compound  space group  case  functional  result  observed
orthorhombic BeH(BH4)  C2221  -  r2SCAN  magnetic moment per atom 0.00 μB per atom  -
tetragonal BeZnSi2As4  I-4  (001) face, terminated by a half layer of As, with BeSi beneath, from the bulk band edges  r2SCAN  surface electron affinity (EA) 4.21 eV  -
orthorhombic Sr3Ir2Ga3  Cmcm  -  r2SCAN  interband ε2 at 0.5 eV 68; interband ε2 at 0.75 eV 49; interband ε2 at 1 eV 27; interband ε2 at 1.25 eV 18; interband ε2 at 1.5 eV 16; interband ε2 at 2 eV 15  -
rhombohedral CB4Cl6O  R3m  -  rev-vdW-DF2  enthalpy of formation -0.77 eV atom⁻¹  -
tetragonal cerium vanadate  I41/amd  -  PBEsol  calculated band gap 0.00 eV  band gap = 1.8 eV (powder, diffuse reflectance)
orthorhombic Ba2Lu2O5  Ima2  -  r2SCAN  mean Bader basin volume V_Bader of Ba 24.4 Å³; mean Bader basin volume V_Bader of Lu 13.6 Å³; mean Bader basin volume V_Bader of O 16.8 Å³  -
trigonal ScMgPt2Al2  P-3m1  -  r2SCAN  electronic density of states N(EF) with SO coupling 0.43 per eV per atom; E_coh with spin-orbit coupling 4.87 eV atom⁻¹  -
Sr2IrO4  I41/acd  -  r2SCAN  Js 0.12 T; spin polarization P at the Fermi energy -79 %  saturation moment per atom = 0.02 μB (weak ferromagnetic moment from spin canting, approximate)